UCo2 (MgCu2 type, Fd-3m, Z = 8) by measurement -> volume of the conventional unit cell 343.3 Å³
K3Bi (BiF3 type, Fm-3m, Z = 4) by measurement -> volume of the conventional unit cell 682.6 Å³
PuPt3 (Pm-3m, 4 atoms per cell, powder, Debye-Scherrer X-ray diffraction) by measurement -> volume of the conventional unit cell 69.17 Å³
Nb3Sb (Pm-3n, Z = 2, 50 K) by measurement -> volume of the conventional unit cell 145 Å³
Fe2C9O9 (P63/m, Z = 2, diffraction) by measurement -> volume of the conventional unit cell 575.7 Å³
CsThMo2ClO8 (P21/c, 52 atoms per cell, 100 K, diffraction) by measurement -> volume of the conventional unit cell 979.5 Å³
Li2CdSnSe4 (Pna21, 32 atoms per cell, 293 K, diffraction) by measurement -> volume of the conventional unit cell 825.7 Å³
Ti (β, A2 (bcc), Im-3m, 2 atoms per cell, phase stable above about 882 C) by measurement -> volume of the conventional unit cell 36.3 Å³
MnSi (P213, 8 atoms per cell, diffraction) by measurement -> volume of the conventional unit cell 94.59 Å³
Mn2U (C15 Cu2Mg type, Fd-3m, Z = 8) by measurement -> volume of the conventional unit cell 365.1 Å³
AuCl (I41/amd, 16 atoms per cell, single crystal) by measurement -> volume of the conventional unit cell 393.3 Å³
SnTe (NaCl type, Fm-3m, Z = 4, tin-saturated) by measurement -> volume of the conventional unit cell 253.3 Å³
HoMnGa (P-62m, 9 atoms per cell, diffraction) by measurement -> volume of the conventional unit cell 183.1 Å³
ZnH8C3N2O6 (Pna21, Z = 4, 200 K, diffraction) by measurement -> volume of the conventional unit cell 771.4 Å³
MgZn2 (MgZn2 type (C14), P63/mmc, 12 atoms per cell) by measurement -> volume of the conventional unit cell 202.2 Å³
ZrCuH8C2NCl6 (P21/c, 76 atoms per cell, 293 K, diffraction) by measurement -> volume of the conventional unit cell 1151 Å³
GdH18C4N6Cl3O8 (C2/c, Z = 4, 293 K, diffraction) by measurement -> volume of the conventional unit cell 1733 Å³
Ti2FeRu4RhB2 (P4/mbm, 20 atoms per cell, 298 K) by measurement -> volume of the conventional unit cell 248.5 Å³
AgIn5Se8 (tetragonal P-42m, P-42m, 14 atoms per cell, single crystal, 293 K, single-crystal XRD) by measurement -> volume of the conventional unit cell 386.1 Å³
AgF2 (Pbca, Z = 4, diffraction) by measurement -> volume of the conventional unit cell 165.6 Å³
GdCu (CsCl type, Pm-3m, 2 atoms per cell, X-ray diffraction) by measurement -> volume of the conventional unit cell 42.99 Å³
YTe (Fm-3m, 8 atoms per cell) by measurement -> volume of the conventional unit cell 226.2 Å³
SrErCuS3 (Cmcm, Z = 4, powder XRD) by measurement -> volume of the conventional unit cell 515.8 Å³
HgTe (zincblende, F-43m, 8 atoms per cell) by measurement -> volume of the conventional unit cell 272.1 Å³